Ga2Au2ZrHf (space group P-6m2) by DFT (r2SCAN) => Hf 5d PDOS at EF (states/eV/Hf atom) 0.64, Zr 4d PDOS at EF (states/eV/Zr atom) 0.73, Au 5d PDOS at EF (states/eV/Au atom) 0.083, Ga 4s PDOS at EF (states/eV/Ga atom) 0.007, Ga 4p PDOS at EF (states/eV/Ga atom) 0.10
Zn2RuHf3 (space group P4/mmm) by DFT (LDA) => mean atomic volume 17 Å³ per atom
In (space group P-6m2) by r2SCAN+rVV10 => E_form 0.0 eV per atom
ZnCu2Pt (space group Pmmn) by DFT (r2SCAN) => zz component of the Cu electric-field-gradient tensor in its principal axis system 1.53 ×10²¹ V/m², asymmetry parameter of the electric field gradient at Cu 0.59, Cu quadrupolar coupling magnitude 8.16 MHz, highest-frequency Cu NQR line 4.31 MHz, zz component of the Zn electric-field-gradient tensor in its principal axis system -2.22 ×10²¹ V/m², asymmetry parameter of the electric field gradient at Zn 0.76
Mn4CoAu (space group P42/mmc) by DFT (r2SCAN) => current spin polarization P (maximized over direction) 7 %, maximal altermagnetic spin-splitting energy 0.60 eV, mean altermagnetic band splitting 0.098 eV, energy by which the lowest altermagnetic ordering is favored over its best non-AM competitor 18.0 meV per magnetic atom
ZnAs2 (space group P43212), (001) face, 14.5 Å thick by HSEsol => calculated min. direct gap 2.137 eV [expt.: bulk ZnAs2 (monoclinic, P21/c): band gap = 1.05 eV (exciton optical spectroscopy)]
BaSO4 (space group P21/c) by DFT (r2SCAN) => effective electron mass in the b direction 0.47 m_0, effective mass mn* for electrons 16° away from the a axis 0.52 m_0, electron effective mass at 16° from the normal to the ab plane 0.53 m_0
Ca2SrP2 (space group P-3m1), vacant phosphorus site (Vac_P), optimal growth conditions for forming the defect by r2SCAN+rVV10 with HSE06 band edges (remark: further charges may be stable) => formation energy in the +3 charge state with the Fermi level at the valence band maximum -1.89 eV, formation energy in the +2 charge state with the Fermi level at the valence band maximum -2.01 eV, formation energy in the +1 charge state with the Fermi level at the valence band maximum -1.06 eV
a-Te57.1Se26.9Si16 by a learned potential => density 4.631 g/cm^3, number density n 28.285 atoms/nm³, average number of nearest neighbors per atom 2.455
SrSeO4 (space group I41/a) by PET-MAD-S 1.6 (machine-learned potential) => mean atomic volume 14 Å³ per atom [expt.: SrSeO4 (P21/c): volume = 14.52 Å³/atom (diffraction)]
InAuCa (space group P-62m) by DFT (r2SCAN) => elastic constant C11 99.4 GPa, elastic constant C12 43.7 GPa, elastic constant C13 56.5 GPa, elastic constant C33 65.7 GPa, elastic constant C44 34.5 GPa
CrSeS (space group P63mc), at T = 600 K by r2SCAN+rVV10 => frequency below which phonons contribute 50% of κL 73 cm-1, frequency below which phonons contribute 90% of κL 129 cm-1
AlAuCa2 (space group P21/m) by DFT (r2SCAN) => E_form -0.5 eV per atom
CoPt(NH3)4(C2O4)2·4H2O (space group I222) by r2SCAN+U+rVV10 shifted to the HSE06 gap => n(0) 1.61, ε∞ 2.59, index of refraction at 589 nm 1.63, long-wavelength birefringence 0.179, birefringence Δn at 589 nm 0.193, Abbe number Vd 44
Cs3AsO3 (space group P213) by r2SCAN with spin–orbit coupling => spin-orbit-induced spin splitting in the valence band 0.00 meV, conduction-band spin splitting Δc 1 meV
Mg2B (space group R-3m) by DFT (r2SCAN) => volume-normalised absorption cross-section of a small spherical particle in water over 400–700 nm 10 μm²/μm³, volume-normalised absorption cross-section of a small spherical particle in water over 700–1350 nm 2.6 μm²/μm³
C6H5FN2O4 (space group Pc) by r2SCAN+rVV10 => ΔE_hull 210 meV per atom, cohesion energy 5.05 eV per atom, density 1.62 g/cm^3
Al2H3P3O9 (space group P63/m), at T = 600 K by DFT (r2SCAN) => median vg of heat-carrying phonons along the direction of lowest κ 2.1 km s⁻¹, median lifetime of heat-carrying phonons along the direction of lowest thermal conductivity 6.8 ps
ScYCa2S4 (space group P2/m) by DFT (r2SCAN) => modulus of elasticity in shear 54.3 GPa, Young's modulus 133 GPa, Poisson's ratio (μ) 0.22, density 3.39 g/cm^3, bulk modulus −V(∂P/∂V) 79.6 GPa, universal anisotropic index 0.67
Sc2SeO6 (space group P321), at T = 600 K by DFT (r2SCAN) => 50% quantile of the κL-weighted phonon frequency distribution for a 100 nm grain size 77 cm-1, 90% quantile of the κL-weighted phonon frequency distribution for a 100 nm grain size 232 cm-1
Ge3Te2Se (space group P3m1), holes by r2SCAN with spin–orbit coupling (remark: The undoped crystal's own electrons and holes change the coefficient by 10 μV/K or more up to 10¹⁸ per cm³ at 600 K and up to 10¹⁹ at 900 K, and the second set's often at heavier doping and lower temperature too. Those values, of which some even have their sign reversed, hang on the gap, and on giving electrons and holes the same relaxation time. r2SCAN usually makes a gap too narrow. HSE06 gives these bands a gap of 0.57 eV) => maximum power factor per unit relaxation time (PF/τ) at room temperature 16 ×10¹⁰ W/(m K² s), maximum power factor per unit relaxation time (PF/τ) at 600 K 45 ×10¹⁰ W/(m K² s), maximum power factor per unit relaxation time (PF/τ) at 900 K 78 ×10¹⁰ W/(m K² s)
Ru7B3 (10-10)/ScTaO4 (010) junction by r2SCAN+rVV10 => shortest interatomic distance across the interface 2.06 Å, interface dipole Δ 0.702 eV
C7H8S (space group P21), under 4 GPa pressure by r2SCAN+rVV10 => direction-averaged hole mass mh (harmonic mean) 8.500 m_0
K2SrBr2Cl2 (space group C2/m) by r2SCAN+rVV10 => electron band mass 0.40 m_0
CePd2Ge (space group Pnma) by DFT (r2SCAN) => Ce 5d orbital occupancy per atom 2.0, Ce 5d-band center vs. EF (occupied states) -2.80 eV, Ce 4f orbital occupancy per atom 1.2, Ce 4f-band center vs. EF (occupied states) -0.32 eV, Pd 4d orbital occupancy per atom 9.2, Pd 4d-band center vs. EF (occupied states) -3.46 eV
Ag2Al2GeO6 (space group C2/m) by DFT (r2SCAN) => electron effective mass perpendicular to the ab plane 0.34 m_0, me* along a 0.76 m_0, effective electron mass in the b direction 0.77 m_0
Ag2HgGeTe2S2 (space group C2), F on Te's site, in the growth that favours it most by r2SCAN+rVV10 with HSE06 band edges => midgap formation energy 0.74 eV
WYN3 (space group P21/m) by DFT (r2SCAN) => energy offset between the first and second valence bands 0.49 eV
ε-InSe by rVV10 => lowest zone-center optical phonon frequency (negative if imaginary) 19.02 cm-1
Pt2Nb (space group I4/mmm) by r2SCAN+SOC => electronic DOS in a window of about ±0.2 eV centered on the Fermi energy 0.452 states/eV per atom, ⟨vF⟩ 4.765 10⁵ m/s
Ga3Mo2V4C3 (space group C2/c) by DFT (r2SCAN) => product of resistivity and electron mean free path along the least favourable axis 34.7 ×10⁻¹⁶ Ω m²
Cs2N2Br (space group C2/m) by r2SCAN+rVV10 => closest N–N contact distance 1.16 Å, nearest-neighbour Cs–N distance 3.12 Å, nearest-neighbour Cs–Br distance 3.57 Å